{"formula": "Ti5RuRh4", "sg": "P4/mmm", "xc": "r2SCAN", "remark": "metallic, and in good metals electrons carry most of the heat", "K/G": 5.14, "speed of longitudinal sound waves [km s⁻¹]": 5.57, "transverse elastic wave velocity vt [km s⁻¹]": 2.19, "average elastic wave velocity vm [km s⁻¹]": 2.48, "Debye temperature [K]": 302, "κL,min [W m⁻¹ K⁻¹]": 0.92}
{"formula": "Ga3AlAsSb3", "sg": "P3m1", "case": "-1% uniaxial strain along [11-20]", "xc": "r2SCAN+SOC", "V/N [A^3/atom]": 27.3}
{"formula": "L12 NbRh3(100) with a cubic scandium monoselenide (100) overlayer", "xc": "r2SCAN+rVV10", "W_sep [J m-2]": 2.98, "closest atomic contact across the interface [Å]": 2.39, "work function difference (ScSe minus NbRh3) [eV]": -1.92}
{"formula": "Cs2InPuBr6", "sg": "P2_1/c", "xc": "r2SCAN+U", "energy above hull (E_hull) [meV per atom]": 9, "calculated density [g cm⁻³]": 4.40}
{"formula": "MgInSn2", "sg": "Cmcm", "xc": "r2SCAN", "E_f [eV atom⁻¹]": 0.04}
{"formula": "ThPuS4", "sg": "P4/mmm", "xc": "r2SCAN", "6d orbital population per Th atom (occupied states)": 2.1, "5f orbital population per Th atom (occupied states)": 0.7, "VBM-referenced center of mass of the occupied Th 5f partial DOS [eV]": -1.50, "6d orbital population per Pu atom (occupied states)": 2.2, "5f orbital population per Pu atom (occupied states)": 5.1, "VBM-referenced center of mass of the occupied Pu 5f partial DOS [eV]": -1.30}
{"formula": "BaSrHf2N4", "sg": "P21/m", "xc": "r2SCAN", "calculated density [g cm⁻³]": 7.67, "energy relative to the most stable decomposition products [meV per atom]": 3, "cohesive energy of the solid [eV atom⁻¹]": 6.06}
{"formula": "BaAgAs", "sg": "P6_3/mmc", "xc": "r2SCAN+rVV10", "mass-specific heat capacity at 300 K [J g⁻¹ K⁻¹]": 0.233}
{"formula": "La6P3TeSe2", "sg": "C2/m", "xc": "r2SCAN+rVV10", "V/N [A^3/atom]": 28.8}
{"formula": "beta-gallium oxide", "sg": "C2/m", "case": "Be–vacancy defect pair (Be_Ga–v_O)", "xc": "HSE06", "pair binding energy for Be_Ga⁻ + v_O²⁺ ⇌ (Be_Ga-v_O)⁺ (isolated defects minus complex) [eV]": 1.87, "pair binding energy for Be_Ga⁻ + v_O⁰ ⇌ (Be_Ga-v_O)⁻ (isolated defects minus complex) [eV]": 0.25}
{"formula": "BaPtZn3", "sg": "Imma", "xc": "r2SCAN", "ε″ (interband, 0.5 eV)": 78, "ε″ (interband, 0.75 eV)": 37, "ε″ (interband, 1 eV)": 22, "ε″ (interband, 1.25 eV)": 15, "ε″ (interband, 1.5 eV)": 15, "ε″ (interband, 2 eV)": 12}
{"formula": "orthorhombic calcium hafnate", "sg": "Pnma", "xc": "a hybrid's calculation of manganese's light (HSE06 ΔSCF on r2SCAN+U's structure, scaled to measurement)", "Mn²⁺ emission energy [eV]": 1.98}